{"formula": "ZrNi2Ge3", "sg": "I4/mmm", "xc": "DFT (r2SCAN)", "enthalpy of formation [eV/atom]": -0.49}
{"formula": "orthorhombic AgCo6Cu", "sg": "Pmm2", "case": "external pressure of 10 GPa", "xc": "EAM (force field)", "atomic volume [Å³/atom]": 11.4}
{"formula": "orthorhombic La5Sb2Si2", "sg": "Cmce", "xc": "r2SCAN+rVV10", "magnetic polarization J [T]": 0.090, "spin polarization at the Fermi level [%]": 6}
{"formula": "BaPb3Se4", "sg": "Cmmm", "xc": "PET-MAD-S 1.6 (machine-learned potential)", "remark": "without LO-TO splitting", "ω_max(Γ) [cm⁻¹]": 154}
{"formula": "trigonal CdMgSe6Zn4", "sg": "P3m1", "case": "-2.25% [1-100] uniaxial strain", "xc": "GLLB-SC", "effective mass of electrons [mₑ]": 0.13}
{"formula": "BaCuZnGe2", "sg": "I-4m2", "xc": "DFT (r2SCAN)", "enthalpy of formation [eV/atom]": -0.39}
{"formula": "tetragonal CuRuSc2", "sg": "P4/mmm", "xc": "DFT (r2SCAN)", "enthalpy of formation [eV/atom]": -0.49}
{"formula": "cubic GeO6Sr2Ti", "sg": "Fm-3m", "xc": "hybrid DFT (HSE06)", "atomic volume [Å³/atom]": 11.3}
{"formula": "monoclinic Ba3In2Rh", "sg": "C2/c", "xc": "DFT (r2SCAN)", "average Bader volume of Ba [Å³]": 34.8, "average Bader volume of Rh [Å³]": 35.2, "average Bader volume of In [Å³]": 44.9}
{"formula": "monoclinic NiO9S3", "sg": "Cc", "case": "(0 1 0) surface plane, terminated by half a plane of Ni over O, from the bulk band edges", "xc": "r2SCAN+U", "CBM depth below vacuum [eV]": 6.34}
{"formula": "monoclinic C4H3N3O4", "sg": "P21/c", "experiment": "volume = 10.31 Å³/atom (295 K, diffraction)", "xc": "r2SCAN+rVV10", "atomic volume [Å³/atom]": 9.6}
{"formula": "amorphous lanthanum silicon aluminum oxide (Si/(La+Si+Al) = 0.36, Al/(La+Si+Al) = 0.24)", "xc": "DFT (r2SCAN)", "remark": "a learned potential made the glass", "form. energy [eV/atom]": -3.323}
{"formula": "amorphous AlLaHfON (14.6 at.% Al, 13.4 at.% La, 12.6 at.% Hf, 44 at.% O and 15.5 at.% N)", "xc": "r2SCAN with HSE06's shift", "remark": "a learned potential made the glass", "calculated Tauc band gap [eV]": 4.117, "refractive index at a wavelength of 633 nm": 2.106}
{"formula": "orthorhombic F7MoRb2", "sg": "Pmn21", "xc": "hybrid DFT (HSE06)", "largest magnitude of the magnetisation integrated over one Mo-centred atomic sphere [μB]": 0.56}
{"formula": "tetragonal Ag2Ge4HfTi", "sg": "P4mm", "xc": "DFT (r2SCAN)", "electronic DOS at the Fermi energy [per eV per atom]": 0.40}
{"formula": "monoclinic Cu2HgSeSiTe3", "sg": "Cm", "case": "conduction electrons", "xc": "r2SCAN + SOC", "remark": "The undoped crystal's own electrons and holes change the coefficient by 10 μV/K or more up to 10¹⁸ per cm³ at 300 K, up to 10¹⁹ at 600 K and up to 10¹⁹ at 900 K, and the second set's often at heavier doping and lower temperature too. Those values hang on the gap, and on giving electrons and holes the same relaxation time. r2SCAN usually makes a gap too narrow. HSE06 gives these bands a gap of 0.59 eV", "maximum power factor per unit relaxation time (PF/τ) for Seebeck magnitudes ≥ 100 μV/K at 300 K [×10¹⁰ W/(m K² s)]": 1.8, "maximum power factor per unit relaxation time (PF/τ) for Seebeck magnitudes ≥ 100 μV/K at 600 K [×10¹⁰ W/(m K² s)]": 7.3, "maximum power factor per unit relaxation time (PF/τ) for Seebeck magnitudes ≥ 100 μV/K at 900 K [×10¹⁰ W/(m K² s)]": 20}
{"formula": "hexagonal Tb(0001)/triclinic In4Sn3O12(01-1) interface", "xc": "r2SCAN+rVV10", "remark": "this method failed a lab check: work of separation", "work of separation W_sep [J/m2]": 3.63}
{"formula": "Cu3V1.5P0.5O8", "sg": "P-1", "case": "disordered solid solution", "xc": "DFT (r2SCAN)", "mean absolute spin magnetic moment within Cu atomic spheres [μB]": 0.66, "mean absolute spin magnetic moment within O atomic spheres [μB]": 0.05}
{"formula": "tetragonal Al3Co2Ni", "sg": "P4/mmm", "xc": "DFT (r2SCAN)", "distance between the nearest cobalt and aluminum atoms [Å]": 2.45, "distance between the nearest nickel and aluminum atoms [Å]": 2.48}
{"formula": "orthorhombic Al6SrY", "sg": "Pmm2", "xc": "DFT (r2SCAN)", "incompressibility [GPa]": 60}
{"formula": "Cs2SmYS4", "sg": "P2/m", "xc": "r2SCAN+rVV10", "electron effective mass m_e* along the b direction [mₑ]": 0.47, "m_e* at 4° from a [mₑ]": 0.48, "electron m* at 4° relative to the a–b plane normal [mₑ]": 0.59}
{"formula": "triclinic C16H11MnN4O3", "sg": "P-1", "xc": "r2SCAN+rVV10 shifted to the HSE06 gap", "refractive index in the long-wavelength limit": 1.89, "electronic contribution to the dielectric constant": 3.59, "RI at 589 nm": 1.96, "long-wavelength Δn": 0.274, "optical anisotropy Δn (589 nm)": 0.308, "constringence": 19}
{"formula": "tetragonal Li4S5U", "sg": "I4/m", "xc": "hybrid DFT (HSE06)", "calculated E_g [eV]": 2.06}
{"formula": "CuSi64", "sg": "R-3m", "xc": "DFT (r2SCAN)", "Cu-site V_zz [×10²¹ V/m²]": 7.18, "(V_xx − V_yy)/V_zz at the Cu site": 0.00, "magnitude of C_Q(Cu) [MHz]": 38.2, "frequency of the uppermost Cu NQR line [MHz]": 19.1}